First-principles data

Task: estimate the HSE06 result for Sr2VWO6 [I4/m].
Answer: average volume per atom 12.4 Å³ per atom

Task: estimate the PET-MAD-S 1.6 (machine-learned potential) result for LiF [Fm-3m] (P = 4.5 GPa).
Answer: average volume per atom 7.6 Å³ per atom
Experimentally, LiF (Fm-3m) at ambient pressure has a volume of 8.17 Å³/atom (diffraction).

Task: estimate the LDA result for Zr2Ir [I4/mcm].
Answer: average volume per atom 19.2 Å³ per atom

Q: What does r²SCAN give for Li5NCl2 [P-3m1]?
A: The average volume per atom is 13.7 Å³ per atom.

Q: What does r²SCAN give for TiB [R-3m]?
A: The average volume per atom is 11.1 Å³ per atom.
As measured, TiB (Pnma) has a volume of 10.67 Å³/atom (diffraction).

Q: What does HSE06 give for PtSnSe [Pca21]?
A: The average volume per atom is 20.7 Å³ per atom.

Task: estimate the r²SCAN result for NaPF6 [P-31c].
Answer: average volume per atom 12.5 Å³ per atom
Measurements on NaPF6 (Fm-3m) find a volume of 13.79 Å³/atom (diffraction).

Task: estimate the r²SCAN result for cubic BP (ε_biax = -0.75% in the (110) plane).
Answer: average volume per atom 11.5 Å³ per atom
In experiments on unstrained BP (F-43m), the volume is 11.68 Å³/atom (diffraction).

Q: What does PET-MAD-S 1.6 (machine-learned potential) give for α-LiAlO2 (P = 3 GPa)?
A: The average volume per atom is 7.8 Å³ per atom.
In the lab, LiAlO2 (P41212) at ambient pressure shows a volume of 10.52 Å³/atom (diffraction).

Q: What does GFN1-xTB (tight binding) give for Sn [Fm-3m]?
A: The average volume per atom is 20.2 Å³ per atom.
Experimentally, Sn (I41/amd) has a volume of 27.06 Å³/atom (298 K, diffraction).

Q: What does r²SCAN give for Co2MnO6 [C2/m]?
A: The average volume per atom is 9.2 Å³ per atom.

Q: What does r²SCAN give for Ce3Ni2Si2N3 [I4/mmm]?
A: The average volume per atom is 14.9 Å³ per atom.